DFT results

With r2SCAN+rVV10, we obtain for monoclinic C2H6Br2S (space group No. 14) a B/G of 2.16, a longitudinal speed of sound of 2.71 km/s, a shear sound velocity of 1.45 km/s, a mean sound velocity vm of 1.62 km/s, a T_Debye of 202 K and a lower limit of lattice thermal conductivity of 0.55 W/m-K.
With r2SCAN+rVV10, we obtain for monoclinic caesium hexachloroantimonate (space group No. 15) a B/G of 1.79, a longitudinal speed of sound of 2.69 km/s, a shear sound velocity of 1.52 km/s, a mean sound velocity vm of 1.69 km/s, a T_Debye of 164 K and a lower limit of lattice thermal conductivity of 0.34 W/m-K.
Calculations on monoclinic Ti3ZnIn (space group No. 12) with r2SCAN meta-GGA (remark: metallic, and in good metals electrons carry most of the heat) yield a B/G of 2.83, a longitudinal speed of sound of 4.95 km/s, a shear sound velocity of 2.42 km/s, a mean sound velocity vm of 2.72 km/s, a T_Debye of 313 K and a lower limit of lattice thermal conductivity of 0.81 W/m-K.
Calculations on Nb3Co5B2 (space group P4/mbm) with r2SCAN meta-GGA (remark: metallic, and in good metals electrons carry most of the heat) yield a B/G of 2.36, a longitudinal speed of sound of 6.65 km/s, a shear sound velocity of 3.46 km/s, a mean sound velocity vm of 3.88 km/s, a T_Debye of 510 K and a lower limit of lattice thermal conductivity of 1.5 W/m-K.
Calculations on trigonal Ba6IrO (space group No. 162) with r2SCAN+rVV10 (remark: metallic, and in good metals electrons carry most of the heat) yield a B/G of 3.01, a longitudinal speed of sound of 2.00 km/s, a shear sound velocity of 0.96 km/s, a mean sound velocity vm of 1.08 km/s, a T_Debye of 89 K and a lower limit of lattice thermal conductivity of 0.17 W/m-K.
With r2SCAN meta-GGA, we obtain for Mn2Co2Ni2InGa (space group P-4m2) (remark: metallic, and in good metals electrons carry most of the heat) a B/G of 1.86, a longitudinal speed of sound of 5.62 km/s, a shear sound velocity of 3.14 km/s, a mean sound velocity vm of 3.50 km/s, a T_Debye of 446 K and a lower limit of lattice thermal conductivity of 1.2 W/m-K.
With r2SCAN+rVV10, we obtain for orthorhombic elemental selenium (space group No. 20) a B/G of 2.18, a longitudinal speed of sound of 2.23 km/s, a shear sound velocity of 1.19 km/s, a mean sound velocity vm of 1.33 km/s, a T_Debye of 128 K and a lower limit of lattice thermal conductivity of 0.27 W/m-K. Measurements on Se (P3121) find a Debye temperature of 153 K. Measurements on Se (amorphous) find a longitudinal speed of sound of 1.83 km/s and a transverse speed of sound of 0.96 km/s (290 K).
With r2SCAN meta-GGA, we obtain for orthorhombic KHoMo2O8 (space group No. 60) a B/G of 1.98, a longitudinal speed of sound of 3.60 km/s, a shear sound velocity of 1.98 km/s, a mean sound velocity vm of 2.21 km/s, a T_Debye of 264 K and a lower limit of lattice thermal conductivity of 0.68 W/m-K.
Calculations on TbIrIn (space group P-62m) with r2SCAN meta-GGA (remark: metallic, and in good metals electrons carry most of the heat) yield a B/G of 3.17, a longitudinal speed of sound of 3.75 km/s, a shear sound velocity of 1.77 km/s, a mean sound velocity vm of 1.99 km/s, a T_Debye of 214 K and a lower limit of lattice thermal conductivity of 0.53 W/m-K.
With r2SCAN meta-GGA, we obtain for orthorhombic BaSr2Ga4 (space group No. 71) (remark: metallic, and in good metals electrons carry most of the heat) a B/G of 1.69, a longitudinal speed of sound of 3.70 km/s, a shear sound velocity of 2.13 km/s, a mean sound velocity vm of 2.37 km/s, a T_Debye of 226 K and a lower limit of lattice thermal conductivity of 0.46 W/m-K.
With r2SCAN meta-GGA, we obtain for cubic CaLaIn2 (space group No. 225) (remark: metallic, and in good metals electrons carry most of the heat) a B/G of 2.01, a longitudinal speed of sound of 3.63 km/s, a shear sound velocity of 1.99 km/s, a mean sound velocity vm of 2.22 km/s, a T_Debye of 213 K and a lower limit of lattice thermal conductivity of 0.44 W/m-K.
Calculations on rhombohedral gadolinium scandium oxide (space group No. 148) with r2SCAN meta-GGA yield a B/G of 2.41, a longitudinal speed of sound of 6.30 km/s, a shear sound velocity of 3.26 km/s, a mean sound velocity vm of 3.65 km/s, a T_Debye of 457 K and a lower limit of lattice thermal conductivity of 1.3 W/m-K. Measurements on GdScO3 (Pnma) find a longitudinal speed of sound of 6.57 km/s (averaged as for a polycrystal, from the elastic constants) and a transverse speed of sound of 3.55 km/s (averaged as for a polycrystal, from the elastic constants).